Simulation summary

zincblende Si0.5Ge0.5 in #216 (+0.75% uniaxial strain along [110]) was studied in WC (remark: without LO-TO splitting), where its highest phonon wavenumber at q = 0 (without LO–TO splitting) equals 409 cm^-1. Experiment gives Si0.5Ge0.5 (diamond-type random alloy, Fd-3m) a highest zone-centre phonon of 490 cm⁻¹ (film, 300 K, Raman scattering).
Within r2SCAN+rVV10, AgBi2Cl8 in #2 is found to have an energy above the ground-state hull of 58 meV atom⁻¹, an energy of cohesion of 2.70 eV/atom, a theoretical density of 4.07 g cm⁻³ and a ΔHf (incl. SOC) of -0.916 eV/atom.
Cs3InO3 in #2 was studied in HSE06 hybrid DFT, where its formation enthalpy equals -1.32 eV/atom.
MnRhPtGa in #216 was studied in DFT (PBEsol), where its formation enthalpy equals -0.48 eV/atom.
Within r2SCAN meta-GGA, La2Zn4GeSi3 in P-4m2 is found to have a bare intraband plasma frequency ħω_p of 4.67 eV, a minimum unscreened plasma energy over polarizations of 1.84 eV, a lowest plasmon frequency of 14.25 eV, an absorptance averaged over the solar spectrum in the opaque limit of 39 %, a luminous transmittance of a 10 nm thick film of 17 % and a spectral extent of optical hyperbolicity of 0.08 eV.
SnNb3O6 in #193 was studied in r2SCAN meta-GGA (remark: has imaginary modes), where its largest imaginary phonon frequency equals -50 cm^-1.
Within r2SCAN+U+rVV10, Tl2Cu2MnBr6 in #12 is found to have an EFG Vzz (Tl) of -3.83 ×10²¹ V/m², a ηQ(Tl) of 0.37, an EFG Vzz (Cu) of 11.1 ×10²¹ V/m², a ηQ(Cu) of 0.03, a magnitude of the Cu quadrupole coupling constant of 58.9 MHz and a highest ν_NQR(Cu) of 29.5 MHz.
Within HISS, C34H44 in #2 (at 0.5 GPa) is found to have a calculated lowest direct band-gap energy E_dir of 2.298 eV.
Within r2SCAN+U, In2CrF6 in #2 is found to have a root mean square displacement (RMSD) of In along the crystallographic a axis at 298 K of 0.107 Å, a b-axis RMS displacement of In at 298 K of 0.111 Å, a root-mean-square displacement of indium along the c axis at 298 K of 0.112 Å, a root mean square displacement (RMSD) of Cr along the crystallographic a axis at 298 K of 0.110 Å, a b-axis RMS displacement of Cr at 298 K of 0.112 Å and a root-mean-square displacement of chromium along the c axis at 298 K of 0.093 Å.
Within r2SCAN+rVV10, Pd3Te2(010) grown on MgAl2O4(110) (remark: this method failed a lab check: work of separation) is found to have an ideal work of separation of 0.851 J/m².
Within r2SCAN meta-GGA, Ca2Pd3PtAs4 in #115 is found to have an imaginary dielectric function ε2 (interband only) at 3 eV of 8.0 and an imaginary dielectric function ε2 (interband only) at 5 eV of 6.6.
Na3Sc2NpS6 in C2/m was studied in r2SCAN meta-GGA, where its VB1–VB2 splitting in the spin channel of the VBM equals 0.00 eV.